1. KNbS2 (P-6m2): PBEsol θD from the mean sound velocity 421.8 K
2. YScAu4 (C2/m): r2SCAN θD from the mean sound velocity 233.7 K
3. ZrTiMo2C4 (C2/m): PBEsol θD from the mean sound velocity 773.5 K
4. V4PbSiN2 (P2/m): r2SCAN θD from the mean sound velocity 311.5 K
5. rock-salt SnSe: rev-vdW-DF2 θD from the mean sound velocity 247.2 K [experiment: SnSe (orthorhombic Pnma): Debye temperature 206 K (single crystal, calorimetric, heat capacity)]
6. RbZnP (P63/mmc): PBEsol θD from the mean sound velocity 297.1 K
7. Pd2Pt2Al (C2/m): PBEsol θD from the mean sound velocity 264.9 K
8. NbOF2 (P4/mmm): LDA θD from the mean sound velocity 511.1 K
9. ScAlN2 (Cmmm): r2SCAN θD from the mean sound velocity 981.2 K
10. Nb2RuAg (P4/mmm): HISS θD from the mean sound velocity 364.5 K
11. RbCdIrI4Cl2 (C2): PBEsol θD from the mean sound velocity 88.40 K
12. HfGe (Pnma): PBEsol θD from the mean sound velocity 319.6 K
13. Sr3CaO4 (Cmmm): WC θD from the mean sound velocity 487.8 K
14. CrIn2SbO8 (Cmmm): PBEsol θD from the mean sound velocity 515.3 K
15. Cs2Na2STe (P4mm): PBEsol θD from the mean sound velocity 161.8 K
16. CdBe5S4Te2 (P3m1): PBEsol θD from the mean sound velocity 397.6 K
17. Si5C2Ge3 (Cm): PET-OMat-S (machine-learned potential) θD from the mean sound velocity 551.0 K
18. La2Cu2SbP (P-6m2): PBEsol θD from the mean sound velocity 321.6 K
19. SrBiBO4 (C2/m): PBEsol θD from the mean sound velocity 276.7 K
20. BaCaGa (I4mm): PBEsol θD from the mean sound velocity 188.2 K
21. Fe2Co5Pd5 (C2/m): EAM (force field) θD from the mean sound velocity 335.4 K
22. AuBO2 (Cc): PBEsol θD from the mean sound velocity 192.7 K
23. NaLi2LaBi2 (P-3m1): r2SCAN θD from the mean sound velocity 241.1 K
24. In2LuAlS6 (R3): PBEsol θD from the mean sound velocity 315.4 K